According to r2SCAN meta-GGA, the (001) surface of V2TiMoO8 (Immm) (9.8 Å film) has a computed band gap of 0.00 eV.

At the r²SCAN+U level, monoclinic RbNa7Co2O6 (No. 12) shows a net magnetic moment μ of 0.00 μ_B/atom.

According to HSE06 + spin-orbit coupling, holes in SrLa2O4 (Cmcm) has a highest power factor normalised by the relaxation time at 300 K of 28 ×10¹⁰ W/(m K² s), a highest power factor normalised by the relaxation time at 600 K of 44 ×10¹⁰ W/(m K² s) and a highest power factor normalised by the relaxation time at 900 K of 48 ×10¹⁰ W/(m K² s).

At the r²SCAN with HSE06 band edges level, the point defect V_Pr in tetragonal BaPr2Sc2O7 (No. 136) (growth conditions giving the lowest defect formation energy) (remark: further charges may be stable) shows an energy of formation for net charge +3 with the electron chemical potential at the VBM of 3.04 eV, an energy of formation for net charge +1 with the electron chemical potential at the VBM of 3.55 eV, an energy of formation for net charge 0 with the electron chemical potential at the VBM of 4.46 eV, an energy of formation for net charge -1 with the electron chemical potential at the VBM of 5.78 eV, an energy of formation for net charge -2 with the electron chemical potential at the VBM of 6.93 eV and an energy of formation for net charge -3 with the electron chemical potential at the VBM of 8.45 eV.

According to DD-RSH-CAM, the point defect H_i in wittichenite (BiCu3S3) has a transition level ε(+1/-1) measured from the VBM of 1.30 eV and a transition level ε(+1/-1) measured down from the CBM of 0.74 eV.

According to vdW-DF3-opt2, monoclinic SnMo2O8 (No. 14) has an E_form of -1.96 eV/atom.

At the r2SCAN meta-GGA level, hexagonal Sc4SnSbN2 (No. 187) shows a V_zz(N) of 0.13 ×10²¹ V/m², a nitrogen electric field gradient (EFG) asymmetry parameter of 0.00, an absolute value of eQV_zz/h at the nitrogen nucleus of 0.063 MHz and a highest nuclear quadrupole resonance frequency of nitrogen of 0.047 MHz.

According to r²SCAN+U shifted to the HSE06 gap, orthorhombic Sr2YNi2GaO7 (No. 46) has a n (E ∥ a, λ = 589 nm) of 1.98, a real part of the refractive index for E ∥ b at 589 nm of 2.00 and an index of refraction along c at a wavelength of 589 nm of 1.99.

According to r2SCAN meta-GGA, Pd3AuB (Pm-3m) has an E_form of -0.14 eV/atom.

At the PBEsol + spin-orbit coupling level, hexagonal La3Pt2CuIn3 (No. 189) shows an electron–phonon coupling constant λ of 0.36, a percentage of the electron-phonon coupling constant λ from the three lowest branches of 19 %, a T_c of 0.00 K, a superconducting critical temperature T_c (anisotropic calculation) of 0.00 K, a γ (with electron-phonon mass enhancement) of 16 mJ/(K² mol of formula units) and a spin-summed Fermi-level DOS of 0.54 per eV per atom.

According to r2SCAN meta-GGA, the hexagonal Sc2O2S(10-12) surface (No. 194) (terminated by Sc over O) has an offset of occupied surface levels above the VB edge of 0.70 eV, an offset of the empty surface band minimum below the bulk CBM of 1.13 eV and a mean of the two principal surface stresses (tension positive) of -0.2 N/m.

According to r²SCAN+U+rVV10, monoclinic Cu2(OH)3Cl (No. 11) has a number of 3d electrons per copper atom in filled states of 9.2, a Cu 3d-band center vs. VBM (occupied states) of -3.48 eV, a number of 2p electrons per oxygen atom in filled states of 5.1, an O 2p-band center vs. VBM (occupied states) of -4.16 eV, a number of 1s electrons per hydrogen atom in filled states of 0.3 and a H 1s-band center vs. VBM (occupied states) of -6.49 eV.

At the HSE06 hybrid DFT level, cubic Co2Si (No. 225) (remark: doubtful) shows a volume per atom of 11.8 Å³ per atom. As measured, Co2Si (Pnma) has a volume of 10.89 Å³/atom (diffraction).

At the r2SCAN meta-GGA level, hexagonal Pt2Te (No. 194) shows a Re ε_r at 633 nm wavelength of -12 and an imaginary part of the dielectric constant at a wavelength of 633 nm of 25.

According to MS0, Ba2ZrPbO6 (Fm-3m) (-0.5% uniaxial strain along [111]) has a volume per atom of 15.3 Å³ per atom.

According to r²SCAN+rVV10, Ca3MgSc3Te8 (R-3m) has a bulk modulus K of 47 GPa.

According to PET-OMAD-S (machine-learned potential), cubic BaLa3Pd (No. 221) has a volume per atom of 38.9 Å³ per atom.

At the r2SCAN meta-GGA level, tetragonal Er11In6Si4 (No. 139) shows an Er 5d contribution to N(E_F) in states per eV per Er atom of 0.51, an In 5s contribution to N(E_F) in states per eV per In atom of 0.024, an In 5p contribution to N(E_F) in states per eV per In atom of 0.42 and a Si 3p contribution to N(E_F) in states per eV per Si atom of 0.13.

At the HSE06 hybrid DFT level, monoclinic (H3O)2SO4·6H2O (No. 9) shows a computed band gap of 7.15 eV.

At the r²SCAN+rVV10 level, monoclinic Sr2CdO2I2 (No. 14) shows a crystal density of 5.43 g cm⁻³, a formation energy with respect to competing phases of 38 meV/atom and a cohesive energy of 4.07 eV/atom.

At the r²SCAN+D3(BJ) level, Mo2Re2S7Se (P3m1) shows a computed band gap of 0.00 eV.

According to r²SCAN+rVV10, orthorhombic PuHgInSb (No. 47) has an E_form of -0.51 eV/atom.

At the r2SCAN meta-GGA level, Sr2Ni4InAs3 (P-4m2) shows an average Bader volume of Sr of 17.3 Å^3, an average Bader volume of Ni of 14.8 Å^3, an average Bader volume of In of 19.6 Å^3 and an average Bader volume of As of 21.7 Å^3.

At the r2SCAN meta-GGA level, orthorhombic Li8As2Se (No. 71) shows a hole effective mass along [100] of 0.26 mₑ, a b-axis hole effective mass of 0.94 mₑ and a hole effective mass along the c axis of 13 mₑ.

At the r2SCAN meta-GGA level, tetragonal YTaCo4B4 (No. 123) shows a worst-axis resistivity scaling figure of merit ρ_0 × λ of 13.0 ×10⁻¹⁶ Ω m².

According to B3LYP, CaInO6I (P312) has a lowest optical-branch frequency at the BZ center (negative for an imaginary mode) of 102.8 cm^-1.

At the r2SCAN meta-GGA level, monoclinic CuGeSbO5 (No. 15) shows a r²SCAN energy gap without spin-orbit interaction of 0.07 eV.

At the GW (G0W0 from r²SCAN) level, triclinic La3In3Se2S4 (No. 1) (in the Y3In3Se2S4 lattice) shows a computed direct band gap of 1.649 eV.

According to DFT (PBEsol), the point defect Be_Ge in tetragonal GeS2 (No. 122) (1/10 substitution) has a total spin moment m_s of the cell of 2 Bohr magnetons and a largest local magnetic moment (spin contribution) of 0.196 Bohr magnetons.

At the r2SCAN meta-GGA level, monoclinic Na2AgF4 (No. 14) (300 K) shows a median mean free path (MFP) of heat-conducting phonons of 11 nm, a v_median of heat-carrying phonons of 2.0 km s⁻¹ and a median relaxation time of heat-carrying phonons of 5.0 ps.

According to r²SCAN+rVV10, Fm-3m LiH(100) covered by P63/mmc PtSb(10-10) has a shortest distance across the interface of 2.99 angstrom and an interfacial dipole energy of 0.392 eV.

According to r²SCAN+rVV10, tetragonal BaInAlTe4 (No. 125) (600 K) has a frequency below which phonons contribute 50% of κ_L in 100 nm grains of 32 cm^-1 and a frequency below which phonons contribute 90% of κ_L in 100 nm grains of 77 cm^-1.